formula, source, conventional cell volume [Å³]
"C2H2ON2 (P21/m, Z = 6, 293 K, diffraction)", measured, 452.6
"Sr2CoWO6 (I4/m, Z = 2, 295 K, synchrotron X-ray and neutron powder diffraction)", measured, 248.6
"Ir (Fm-3m, 4 atoms per cell, 293 K)", measured, 56.57
"H7C6SICl2O3 (P212121, Z = 4, 293 K, diffraction)", measured, 1100
"TiH12N4F8 (Pccn, 100 atoms per cell, diffraction)", measured, 814.5
"HCrO2 (R-3m, hexagonal axes, Z = 3, 297 K)", measured, 102.5
"MgP2H16O10 (P42/nmc, 58 atoms per cell, 295 K, diffraction)", measured, 545.3
"ZrV2 (C15, Fd-3m, 24 atoms per cell)", measured, 412.2
"KErP4O12 (C2221, Z = 8, diffraction)", measured, 2100
"Ca (ccp, Fm-3m, 4 atoms per cell, 298 K)", measured, 174.5
"Sr6V9S22O2 (R-3, hexagonal axes, 117 atoms per cell, diffraction)", measured, 2341
"U(SiIr)2 (P4/nmm, 10 atoms per cell, single crystal, 295 K, single-crystal XRD)", measured, 163.8
"Cs4GeP4Se12 (Pca21, 84 atoms per cell, 293 K, diffraction)", measured, 2689
"PuPd3 (Pm-3m, 4 atoms per cell, polycrystal, X-ray diffraction)", measured, 69.48
"LaSn3 (ordered Cu3Au type, Pm-3m, 4 atoms per cell)", measured, 109.4
"TlDyTe2 (α-NaFeO2 type, R-3m, hexagonal axes, 12 atoms per cell)", measured, 419.4
"SrCoO3 (cubic perovskite, Pm-3m, Z = 1)", measured, 56.14
"RbBa2P5O15 (Pc, Z = 2, 173 K, diffraction)", measured, 687.4
"CaPdPb (P-62m, Z = 3, diffraction)", measured, 207
"MoS2 (P63/mmc, Z = 2, diffraction)", measured, 106.4
"KYb3F10 (γ, Fm-3m, Z = 8, powder diffraction)", measured, 1493
"Ca10P6SeO24 (P-3, Z = 1, diffraction)", measured, 534.7
"ErVO4 (zircon, I41/amd, Z = 4)", measured, 316.5
"MnC6ON8H10 (P-1, Z = 2, 100 K, diffraction)", measured, 530.1